| Compound | Symmetry | Case | Theory | Result | experimental value |
|---|---|---|---|---|---|
| MnAlO(PO4) | P21/c | - | hybrid DFT (HSE06) | largest magnitude of the magnetisation integrated over one Mn-centred atomic sphere 4.24 Bohr magnetons | - |
| MgYCu2 | P63/mmc | - | DFT (r2SCAN) | electronic density of states near the Fermi level (within about 0.2 eV) 0.705 states/eV per atom | - |
| C2H5NS | P21/c | - | hybrid DFT (HSE06) | calculated band gap 3.8 eV | - |
| Ba2MgSb2 | Ibam | at 600 K | r2SCAN+rVV10 | wavenumber below which modes carry 50% of the heat in a polycrystal with 100 nm grains 38 1/cm; wavenumber below which modes carry 90% of the heat in a polycrystal with 100 nm grains 91 1/cm | - |
| K2ZrSb2Se6 | C2/m | - | hybrid DFT (HSE06) | calculated band gap 1.7 eV | - |
| monoclinic HfO2 | P21/c | Al_{Hf}–N_{O} center | DFT (r2SCAN) | relative energy of the most stable configuration found at 3.84 Å separation (q = -2, closest pair set to zero) -0.21 eV; relative energy of the most stable configuration found at 4.02 Å separation (q = -2, closest pair set to zero) -0.08 eV; relative energy of the most stable configuration found at 4.24 Å separation (q = -2, closest pair set to zero) -0.24 eV; relative energy of the most stable configuration found at 4.36 Å separation (q = -2, closest pair set to zero) -0.22 eV; relative energy of the most stable configuration found at 4.45 Å separation (q = -2, closest pair set to zero) -0.09 eV; relative energy of the most stable configuration found at 4.49 Å separation (q = -2, closest pair set to zero) -0.21 eV | - |
| Y4GeS3 | R-3m | - | DFT (r2SCAN) | mean net atomic charge of Y from Bader analysis 1.75 e; mean net atomic charge of Ge from Bader analysis -2.04 e; mean net atomic charge of S from Bader analysis -1.65 e | - |
| Y3Sb2As | P-3m1 | - | r2SCAN+rVV10 | single-crystal elastic constant C11 126 GPa; single-crystal elastic constant C12 35.5 GPa; single-crystal elastic constant C13 50.4 GPa; single-crystal elastic constant C33 116 GPa; single-crystal elastic constant C44 61.6 GPa; single-crystal elastic constant C14 19.5 GPa | - |
| NiPt2Au | R-3m | - | r2SCAN + spin-orbit coupling | mL(Au) with spins along the c direction 0.009 Bohr magnetons | - |
| Ta2AlCo5 | C222 | +2.4% uniaxial strain along [100], other dimensions held | DFT-PBEsol | electronic density of states near the Fermi level (within about 0.2 eV) 0.932 states/eV per atom; spin polarization near EF -33.67 %; largest local magnetic moment (spin contribution) 0.898 Bohr magnetons; strain-induced change in total energy 8.097 meV per atom; uniaxial stress σ (positive in tension) 8.435 GPa | - |
| AgAu2Zn | Immm | - | DFT (r2SCAN) | volume per atom 17 Å³/atom | - |
| Mg17AuAl11 | Cm | - | DFT (r2SCAN) | Fermi-level density of states 0.32 per eV per atom | - |
| In4Se3 | Pnnm | point defect As_{Se}, site 4g at 0.35 0.1 0, in the growth that favours it most | r2SCAN+rVV10 with HSE06 band edges | defect formation energy ΔHD,q (q = 0, EF = EV) 0.83 eV; defect formation energy ΔHD,q (q = -1, EF = EV) 0.84 eV | - |
| alpha-VIr | Cmmm | - | AM05 | formation energy per atom -0.5 eV atom⁻¹ | - |
| Cu2SnS3 | Imm2 | - | DFT (r2SCAN) | volume per atom 20 Å³/atom | Cu2SnS3 (Cc): volume 20.06 Å³/atom (293 K, diffraction) |
| Cd(0001) on TiO2(001) (anatase structure) | - | - | r2SCAN+rVV10 with HSE06 band edges | n-type Schottky barrier 0.06 eV | - |